DFT results

TaSe3(10-2)/Ag2GeS3(100); r2SCAN+rVV10; closest atomic contact across the interface: 3.14 Å; interface dipole Δ: 0.02 eV
RbLiPbF6 (P312, no. 149); PET-MAD-S 1.6 (machine-learned potential); bulk modulus K: 26 GPa
Pt2CoAl (P4/mmm, no. 123); HSE06 hybrid DFT; vt (polycrystal): 2.342 km s⁻¹; θD^el: 324.5 K
CaAu2Ga4 (Pnma, no. 62); r2SCAN meta-GGA; ρλ along the worst axis: 35.5 ×10⁻¹⁶ Ω m²
Fr8I3Br4 (C2/m, no. 12); r2SCAN+rVV10; net spin magnetic moment including spin–orbit interaction: 0.92 μB per formula unit
double perovskite Sr2CoUO6, for T = 600 K; r2SCAN+U; lattice thermal conductivity along the a axis: 2.0 W/(m·K); b-direction phonon thermal conductivity kph: 1.8 W/(m·K); κph ∥ c: 1.9 W/(m·K)
ordered HfGa1.5Al0.5 (Cmmm, no. 65); r2SCAN meta-GGA; heat of formation: -0.5 eV per atom
Cu4SnSb (F-43m, no. 216), neutral tin vacancy (V_Sn), supercell of 24 atoms; r2SCAN meta-GGA; N(E) within ~0.4 eV of EF: 0.344 states/eV per atom
Ni5Cu3 (R-3m, no. 166); DFT-LDA (remark: doubtful); total magnetic moment per atom: 0.2 Bohr magnetons per atom
VCr2Mn (I4/mmm, no. 139); r2SCAN meta-GGA; minimum Cr–Cr interatomic distance: 2.56 Å; shortest V–Mn distance: 2.57 Å
C11H17FN8O3 (P-1); r2SCAN+rVV10; electron DOS effective mass: 7.0 m₀; effective density of states in the conduction band at room temperature: 4.6e+20 per cm³; CB1–CB2 separation: 0.10 eV; mh: 13 m₀; valence-band density-of-states effective mass: 9.0 m₀; effective DOS Nv (T = 300 K): 6.7e+20 per cm³
pyrite-type SiP2 (Pa-3), holes; r2SCAN + SOC (remark: The undoped crystal's own electrons and holes change the coefficient by 10 μV/K or more up to 10²¹ per cm³ at 300 K, up to 10²¹ at 600 K and up to 10²¹ at 900 K, and the second set's often at heavier doping and lower temperature too. Those values hang on the overlap, and on giving electrons and holes the same relaxation time. r2SCAN can close a real gap. HSE06 gives these bands no gap); largest ratio of power factor to scattering time at room temperature: 1.1 ×10¹⁰ W/(m K² s); largest ratio of power factor to scattering time at 600 K: 3.8 ×10¹⁰ W/(m K² s); largest ratio of power factor to scattering time at 900 K: 7.5 ×10¹⁰ W/(m K² s)
C10H18Al2N2O12 (C2, no. 5); r2SCAN + SOC; spin-splitting energy ΔE (VB): 0.00 meV; energy separation of the spin-split conduction bands: 0.00 meV
quartz (SiO2) (P3221, no. 154), pressurized to 12 GPa; DFT (PBEsol) (remark: without LO-TO splitting); highest optical phonon frequency at Γ: 1120 cm-1; vs expt.: SiO2 (P3221) at ambient pressure: highest zone-centre phonon 1157 cm⁻¹ (1.5 K, infrared reflectivity fit)
Y2LuScO6(11-20) surface (P-6m2, no. 187), film thickness 5.4 Å; HSE06 hybrid DFT; mean NN distance: 2.083 Å; film thickness (nucleus to nucleus): 3.683 Å; minimum atomic pair distance r_min: 1.940 Å
ScAg2Al (P63/mmc, no. 194); r2SCAN meta-GGA; scandium electric field gradient (Vzz): -1.57 ×10²¹ V/m²; η of the EFG at Sc: 0.00; absolute value of the nuclear quadrupole coupling constant of scandium: 8.35 MHz; highest nuclear quadrupole resonance frequency of scandium: 1.79 MHz; silver electric field gradient (Vzz): -0.78 ×10²¹ V/m²; η of the EFG at Ag: 0.00
Mn2HfTaO8 (Cmmm, no. 65); r2SCAN+U; C44: 115 GPa; C55: 68.7 GPa; C66: 43.7 GPa
Mg5Ni4Ag (P4/mmm); r2SCAN meta-GGA; unscreened plasma frequency: 5.00 eV; √⟨v_F²⟩: 6.49 ×10⁵ m/s; ρλ: 13.7 ×10⁻¹⁶ Ω m²; ωp,min: 4.38 eV; Drude plasma energy (maximum over directions): 5.28 eV; ρλ product along the best axis: 11.9 ×10⁻¹⁶ Ω m²
Na3Ag2SbO6 (C2/m, no. 12); r2SCAN meta-GGA; silver electric field gradient (Vzz): 6.24 ×10²¹ V/m²; η of the EFG at Ag: 0.91; antimony electric field gradient (Vzz): 8.70 ×10²¹ V/m²; η of the EFG at Sb: 0.19; absolute value of the nuclear quadrupole coupling constant of antimony: 114 MHz; highest nuclear quadrupole resonance frequency of antimony: 34.0 MHz
PtNi3(11-20) surface (R-3m, no. 166), film thickness 7.8 Å; r2SCAN meta-GGA; total magnetic moment per atom: 0.7 Bohr magnetons per atom
fibrous red phosphorus (P), carbon at a substitutional site (C_P), atomic position 2i: 0.04, 0.1, 0.35; HSE06 hybrid DFT; acceptor ionization energy (-/0): 1.04 eV; transition level ε(-/0) measured down from the CBM: 1.30 eV
pyrite-type MnSe2 (Pa-3); r2SCAN meta-GGA; C11: 100 GPa; C12: 34.4 GPa; C44: 32.1 GPa
K2MgCl4 (I4/mmm, no. 139); HSE06 hybrid DFT; computed energy band gap: 6.4 eV
Ca3Ag3SiP2 (P-62m, no. 189); r2SCAN meta-GGA; Ca 3d PDOS at EF (states/eV/Ca atom): 0.13; Ag 4d PDOS at EF (states/eV/Ag atom): 0.096; Si 3p PDOS at EF (states/eV/Si atom): 0.74; P 3p PDOS at EF (states/eV/P atom): 0.24